CrCl3 (C2/m): theory against experiment

Band gap: calculated: r2SCAN+U+rVV10 2.58 eV; r2SCAN0, on the r2SCAN+U+rVV10 structure 5.09 eV; GW (G0W0 from r2SCAN) 4.11 eV; PBEsol-1/2, on the r2SCAN+U+rVV10 structure 1.61 eV; hybrid DFT (HSE06) 3.86 eV; DFT (PBE) 1.69 eV; PBEsol+DMFT at 600 K, paramagnetic, on the r2SCAN+U+rVV10 structure 2.00 eV; DFT-LDA 1.27 eV; BEEF-vdW 1.65 eV; DFT (PBEsol) 1.60 eV; PBE0, on the r2SCAN+U+rVV10 structure 4.64 eV; PBE0 4.80 eV; B3LYP, on the r2SCAN+U+rVV10 structure 4.10 eV; rev-vdW-DF2 1.53 eV | lab: 3.1 eV (optical gap, monoclinic layered, optical transmission)
Formation energy: calculated: r2SCANh -1.583 eV/atom; MS2 -1.424 eV/atom; optB86b-vdW -1.339 eV/atom; PBE0 -1.451 eV/atom; rVV10 -1.341 eV/atom; DFT (PBE) -1.186 eV/atom; r2SCAN+U+rVV10 -1.428 eV/atom; r2SCAN0 -1.635 eV/atom; BEEF-vdW -1.307 eV/atom; DFT-LDA -1.266 eV/atom; vdW-DF3-opt2 -1.324 eV/atom; DFT (r2SCAN) -1.531 eV/atom; DFT (PBEsol) -1.18 eV/atom; hybrid DFT (HSE06) -1.449 eV/atom | lab: -570.3 kJ/mol, or -1.478 eV/atom (formation enthalpy, monoclinic, 298 K)